r²SCAN+rVV10 predicts that mitrofanovite Pt3Te4 has a volume of 24 Å³/atom. When Pt3Te4 (R-3m) is measured, the volume is 23.21 Å³/atom (diffraction). r²SCAN+rVV10 gives Mg10AuBi4 [I4/m] a volume of 27 Å³/atom. r2SCAN predicts that BaGa2H2 [P-3m1, no. 164] has a volume of 18 Å³/atom. In experiments on it, the volume is 17.40 Å³/atom (diffraction). r2SCAN gives SrPd5In7 [Imm2, no. 44] a volume of 20 Å³/atom. PET-OMat-S (machine-learned potential) predicts that ordered Mg0.25Zn0.75Te [Pmm2, no. 25] has a volume of 31 Å³/atom. PET-OMat-S (machine-learned potential) gives NbAlN2 [I41/amd, no. 141] a volume of 10 Å³/atom. r2SCAN predicts that MgRh2Al [P4/mmm] has a volume of 14 Å³/atom. r²SCAN+rVV10 gives Nb2Se8Br [I422, no. 97] a volume of 26 Å³/atom. r²SCAN+rVV10 predicts that K2TlCuBr4 [Cmcm, no. 63] has a volume of 32 Å³/atom. SOGGA11 gives Ta4RhNi [I422, no. 97] a volume of 17 Å³/atom. r2SCAN gives Sr2PdSn6 [Amm2, no. 38] a volume of 29 Å³/atom. r2SCAN predicts that Y6MnAl2 [P-62m, no. 189] has a volume of 28 Å³/atom.